r2SCAN+D3(BJ) gives a nanosheet of ordered MoSe$_{1.25}$S$_{0.75}$ (space group Cm) (1L) a calculated VBM–CBM gap of 1.65 eV.

PBEsol predicts that rhombohedral GeTe has a calculated VBM–CBM gap of 0.34 eV. In experiments on it, the optical gap is 0.8 eV (crystalline, approximate absorption edge, probably Burstein-shifted above the true gap).

HSE06 gives CsKCd$_2$F$_6$ (space group P4/mmm) a calculated VBM–CBM gap of 5.25 eV.

HSE06 gives alpha-PbSnF$_4$ a calculated VBM–CBM gap of 4.24 eV. Experiment gives PbSnF4 (fluorite, Fm-3m) a band gap of 3.5 eV (quenched to room temperature).

r2SCAN+D3 gives MgF$_2$·4H$_2$O (space group P2$_1$/c) a calculated VBM–CBM gap of 6.18 eV.

rev-vdW-DF2 gives Ge$_5$C$_3$(010) surface (space group Cm) (5.0 Å thick film) a calculated VBM–CBM gap of 0.66 eV.

QSGW predicts that BaPb$_2$S$_3$ (space group C2/m) has a calculated VBM–CBM gap of 2.63 eV.

r2SCAN gives LiCuRe$_2$O$_8$ (space group F-43m) a calculated VBM–CBM gap of 2.01 eV.

PBEsol predicts that ordered Ga$_{0.5}$Al$_{0.5}$N (space group R-3m) (+1% isotropic strain within the (11-20) plane) has a calculated VBM–CBM gap of 2.06 eV.

PBE gives AcAuHg (space group P-6m2) a calculated VBM–CBM gap of 0.00 eV.

PBE predicts that Ba$_2$ZrTiO$_6$ (space group Fm-3m) has a calculated VBM–CBM gap of 2.41 eV. In the lab, Ba2ZrTiO6 (alloy, Pm-3m) shows a band gap of 3.3 eV (diffuse reflectance).

HSEsol predicts that a nanosheet of InNbS$_4$ has a calculated VBM–CBM gap of 0.68 eV.

r2SCAN gives Zn$_2$Pb (space group Fm-3m) a calculated VBM–CBM gap of 0.00 eV.

GW (G0W0@PBE) gives LiF (at a pressure of 20 GPa) a calculated VBM–CBM gap of 15.66 eV. Experiment gives LiF (Fm-3m) at ambient pressure a band gap of 13.6 eV (direct).

r2SCANh gives ceria (CeO2) (space group Fm-3m) a calculated VBM–CBM gap of 3.05 eV. As measured, it has a band gap of 3.2 eV (approximate value).

PBE predicts that Pd$_2$In$_3$ (space group P-3m1) has a calculated VBM–CBM gap of 0.00 eV.

r2SCANh predicts that AgZn$_3$BS$_5$ (space group P1) has a calculated VBM–CBM gap of 3.24 eV.

r2SCAN+rVV10 predicts that Ra2YBiO6 (space group Fm-3m) has a calculated VBM–CBM gap of 2.62 eV.

r2SCAN gives cubic NaTaO$_3$ a calculated VBM–CBM gap of 2.81 eV. In the lab, NaTaO3 (perovskite, Pnma) shows a band gap of 4.0 eV (powder, solid-state synthesis at 850 °C).

TPSS predicts that dolomite CaMgC2O6 (space group R-3) has a calculated VBM–CBM gap of 5.36 eV.

r2SCAN gives FeNpO$_4$ (space group P2/c) a calculated VBM–CBM gap of 0.84 eV.

GW (G0W0@r2SCAN) predicts that Y$_3$CHSe$_2$ (space group P6$_3$/mmc) (start: r²SCAN) has a calculated VBM–CBM gap of 1.29 eV.

HSE06 gives Be$_2$GaPTe$_2$ (space group P6$_3$mc) a calculated VBM–CBM gap of 1.89 eV.

r2SCAN predicts that TlCdF3 (space group Pm-3m) has a calculated VBM–CBM gap of 4.26 eV.

HSE06 gives TlI (space group I41md) a calculated VBM–CBM gap of 2.86 eV. Experimentally, TlI (Cmcm) has a band gap of 2.8 eV.

r2SCAN gives wurtzite SiC (B4-type starting model) a calculated VBM–CBM gap of 2.68 eV. In experiments on SiC (P63mc), the band gap is 3.2 eV (2H).

PBEsol predicts that LiBSiO$_4$ (space group I-4) (-0.8% isotropic strain within the (001) plane) has a calculated VBM–CBM gap of 6.51 eV.

LDA gives CaPd2P2 (space group Fmmm) a calculated VBM–CBM gap of 0.00 eV. In experiments on CaPd2P2 (ThCr2Si2 type, I4/mmm), the band gap is 0 eV (a metal, no gap).

SCAN predicts that TlGaOSe (space group Pmm2) has a calculated VBM–CBM gap of 0.00 eV.

r2SCAN predicts that YScIn2N4 (space group Cm) has a calculated VBM–CBM gap of 1.61 eV.

r2SCAN+rVV10 predicts that rock-salt ZrS (space group Fm-3m) has a calculated VBM–CBM gap of 0.00 eV. In the lab, it shows a band gap of 0 eV (NaCl type, a metal, no gap).

PBEsol gives rock-salt CdS (space group Fm-3m) (remark: doubtful: the gap is so narrow that the bands may be crossed or inverted) a calculated VBM–CBM gap of 0.13 eV. Experimentally, CdS (wurtzite, zincblende) has a band gap of 2.42 eV (300 K, direct).